Simulation summary

| Crystal | Symmetry | System | Theory | Result | experiment |
|---|---|---|---|---|---|
| Ni5ZnB2 | Immm, orthorhombic | - | DFT-r2SCAN | interband imaginary permittivity ε″ at 0.5 eV 85; interband imaginary permittivity ε″ at 0.75 eV 72; interband imaginary permittivity ε″ at 1 eV 45; interband imaginary permittivity ε″ at 1.25 eV 32; interband imaginary permittivity ε″ at 1.5 eV 25; interband imaginary permittivity ε″ at 2 eV 17 | - |
| Ba3AsOCl | P2_1/m, monoclinic | - | DFT-HSE06 | calculated E_gap 2.13 eV | - |
| LaAlTeO6 | P-31c, trigonal | - | HSE06 with spin-orbit coupling | calculated E_gap 5.63 eV | - |
| Y3Pd4P4 | Immm, orthorhombic | - | DFT-r2SCAN | 4d-projected electron count per Y site in the occupied bands 2.1; mean energy of the filled yttrium 4d states measured from the Fermi level -3.27 eV; 4d-projected electron count per Pd site in the occupied bands 9.3; mean energy of the filled palladium 4d states measured from the Fermi level -3.65 eV; 3p-projected electron count per P site in the occupied bands 3.8; mean energy of the filled phosphorus 3p states measured from the Fermi level -3.91 eV | - |
| Pb3O5 | Cmce | - | DFT-r2SCAN | net magnetization 0.00 μ_B/atom | - |
| Ti4Nb2In3 | C2/m, monoclinic | - | DFT-r2SCAN | density of electronic states at ε_F 0.67 per eV per atom | - |
| LiLaS2 | P21/c | at 300 K | DFT-r2SCAN | 50% quantile of the κ_L-weighted phonon frequency distribution 41 cm⁻¹; 90% quantile of the κ_L-weighted phonon frequency distribution 88 cm⁻¹ | - |
| Sr2Pt2In | C2/c, monoclinic | (001) face, terminated by half a plane of In over Sr | DFT-r2SCAN | work function Φ 2.87 eV | - |
| MgZrZnGa | Pmmm | - | DFT-r2SCAN | minimum magnesium–zinc bond distance d_min 2.87 angstrom; minimum zirconium–gallium bond distance d_min 2.87 angstrom | - |
| HfNb(PO4)3 | R3c, rhombohedral | - | DFT-HSE06 | calculated E_gap 4.68 eV | - |
| Rb2S2 | P-62m, hexagonal | - | r2SCAN+rVV10 | V/N 33.9 A^3/atom | Rb2S2 (R-3m): volume = 39.38 Å³/atom (diffraction) |
| Ba3Mn2IrO9 | R-3m, rhombohedral | (10-11) face, terminated by half a plane of BaO over Ba | DFT-r2SCAN | specific surface energy 0.78 J m⁻² | - |